With r2SCAN+U, harmonic, we obtain for cubic perovskite SrFeO3 [Pm-3m] an ω$_{upper}$/ω$_{lower}$ of the lowest-lying phonon gap (r2SCAN+U, 1 if none) of 1, an E$_{ZPE}$ (r²SCAN+U) of 53.3 meV atom⁻¹ and a r2SCAN+U vibrational entropy S$_{vib}$ at 298 K of 110.0 J/(mol K).
With DFT-PBEsol, we obtain for B2 LuZn [Pm$\bar{3}$m, cubic] a linear CTE α$_{avg}$ (300 K) of 11.84 ppm/°C, an overall Grueneisen parameter (T = 300 K) of 1.306, a Cp (300 K) of 50.56 J/(mol K) and a S(298.15 K) of 88.64 J/(mol K).
With PBEsol, harmonic, we obtain for V$_2$Be$_3$Si [Cmcm, orthorhombic] an edge ratio ν$_{high}$/ν$_{low}$ of the lowest-frequency vibrational band gap calculated with PBEsol (1 if no gap opens) of 1.12, a harmonic ZPVE at the GGA-PBEsol level of 77.0 meV atom⁻¹, a vibrational entropy at 298 K (PBEsol) of 82.2 J/(mol K) and a harmonic C$_v$(298 K) from PBEsol of 107.4 J/(mol K).
With a learned potential, harmonic, at constant volume, on a structure that the potential relaxed and DFT didn't, we obtain for LiBeN [P2$_1$/c, monoclinic] a harmonic vibrational heat capacity at T = 298 K using a machine-learning force field (MLFF) of 43.8 J/(mol K).
With PET-OMAD-S (machine-learned potential), we obtain for MoP [P$\bar{6}$m2, hexagonal] a wavenumber of the lowest-lying optical phonon at the Brillouin zone centre (negative if imaginary) of 394.7 1/cm, a linear CTE α$_{avg}$ (300 K) of 6.388 ppm/°C, a CTE perpendicular to c at 300 K of 8.632 ppm/°C, a linear expansion coefficient α$_{∥c}$ at 300 K of 1.901 ppm/°C, an overall Grueneisen parameter (T = 300 K) of 1.621 and a Cp (300 K) of 42.66 J/(mol K).
In experiments on Nb (Im-3m), the linear thermal expansion coefficient is 7.1 10⁻⁶/K (bcc, 291 to 373 K), the Grüneisen parameter is 1.68 (at normal volume (V/V0 = 1)), the heat capacity is 25.3 J/(mol K) (293 K) and the standard entropy is 36.5 J/(mol K) (bcc, 298 K, uncertain). With DFT-PBEsol, we obtain for body-centered cubic Nb a linear CTE α$_{avg}$ (300 K) of 7.372 ppm/°C, an overall Grueneisen parameter (T = 300 K) of 1.717, a Cp (300 K) of 25.09 J/(mol K) and a S(298.15 K) of 35.59 J/(mol K).
Calculations on TcRhSb$_2$ [Pmn2$_1$, orthorhombic] (element: Sb) with r2SCAN+rVV10, harmonic, at constant volume yield a r2SCAN harmonic phonon heat capacity at 298 K of 94.4 J/(mol K).
Calculations on Cs$_6$PdAu$_4$H$_{18}$ [I4/mmm, tetragonal] with a learned potential, harmonic, on a structure that the potential relaxed and DFT didn't yield an upper edge divided by lower edge of the lowest-frequency gap in the phonon spectrum computed with a machine-learning force field (1 without a gap) of 2.9, an E$_{ZP}$ (ML potential) of 127.5 meV atom⁻¹ and a vibrational contribution to the entropy at T = 298 K (ML potential) of 737 J/(mol K).
Experiment gives Mg2Ge (Fm-3m) a linear thermal expansion coefficient of 15 10⁻⁶/K (300 K), a Grüneisen parameter of 1.46 (polycrystal, 295 K, macroscopic value from thermal expansion and calorimetry), a heat capacity of 69.62 J/(mol K) (300 K) and a standard entropy of 86.7 J/(mol K) (298 K). Calculations on cubic Mg$_2$Ge with DFT-PBEsol yield a wavenumber of the lowest-lying optical phonon at the Brillouin zone centre (negative if imaginary) of 217.4 1/cm, a linear CTE α$_{avg}$ (300 K) of 15.42 ppm/°C, an overall Grueneisen parameter (T = 300 K) of 1.377, a Cp (300 K) of 70.65 J/(mol K) and a S(298.15 K) of 88.83 J/(mol K).
Calculations on B2 ScAg with DFT-PBEsol yield a linear CTE α$_{avg}$ (300 K) of 13.42 ppm/°C, an overall Grueneisen parameter (T = 300 K) of 1.752, a Cp (300 K) of 50.40 J/(mol K) and a S(298.15 K) of 84.04 J/(mol K).
With a learned potential, harmonic, on a structure that the potential relaxed and DFT didn't, we obtain for Ti$_4$N$_5$ [I4/m, tetragonal] an upper edge divided by lower edge of the lowest-frequency gap in the phonon spectrum computed with a machine-learning force field (1 without a gap) of 1, an E$_{ZP}$ (ML potential) of 77.0 meV atom⁻¹ and a vibrational contribution to the entropy at T = 298 K (ML potential) of 130.5 J/(mol K).
Calculations on GdCrH9 [P-6m2] (element: H) with a learned potential, harmonic, at constant volume, on a structure that the potential relaxed and DFT didn't yield a harmonic vibrational heat capacity at T = 298 K using a machine-learning force field (MLFF) of 103 J/(mol K).
In the lab, RbMgF3 (P63/mmc) shows a melting point of 912 °C, or 1185 K. Calculations on cubic RbMgF$_3$ with PET-MAD corrected by r2SCAN, by thermodynamic integration yield a heat of fusion by a potential corrected by DFT of 77.5 kJ/mol, a ΔV/V on melting (DFT-corrected MLIP) of 38.9 % and a melting point of 1114 K.
Experiment gives ZrN (Fm-3m) a linear thermal expansion coefficient of 7.2 10⁻⁶/K (mean), a heat capacity of 40.4 J/(mol K) (B1, 298 K) and a standard entropy of 9.29 cal/(mol K) (S(298.15 K) - S(0 K)). With PET-OMAD-S (machine-learned potential), we obtain for rock-salt ZrN [Fm-3m] a linear CTE α$_{avg}$ (300 K) of 6.854 ppm/°C, an overall Grueneisen parameter (T = 300 K) of 1.790, a Cp (300 K) of 39.54 J/(mol K) and a S(298.15 K) of 38.02 J/(mol K).
As measured, ZnS (F-43m) has a linear thermal expansion coefficient of 6.3 10⁻⁶/K (273 K, multispectral-grade CVD), a Grüneisen parameter of -0.14 (zincblende, low-temperature limit, from thermal expansion), a heat capacity of 46 J/(mol K) (sphalerite) and a standard entropy of 58.66 J/(mol K) (sphalerite, 298.15 K). With PET-OMAD-S (machine-learned potential), we obtain for zinc-blende ZnS a linear CTE α$_{avg}$ (300 K) of 6.290 ppm/°C, an overall Grueneisen parameter (T = 300 K) of 0.736, a Cp (300 K) of 45.22 J/(mol K) and a S(298.15 K) of 58.84 J/(mol K).
Calculations on Ti2MoAl [Fm-3m] with PBEsol, quasi-harmonic to first order, at constant pressure yield a heat capacity at constant pressure at 300 K by PBEsol of 92.8 J/(mol K).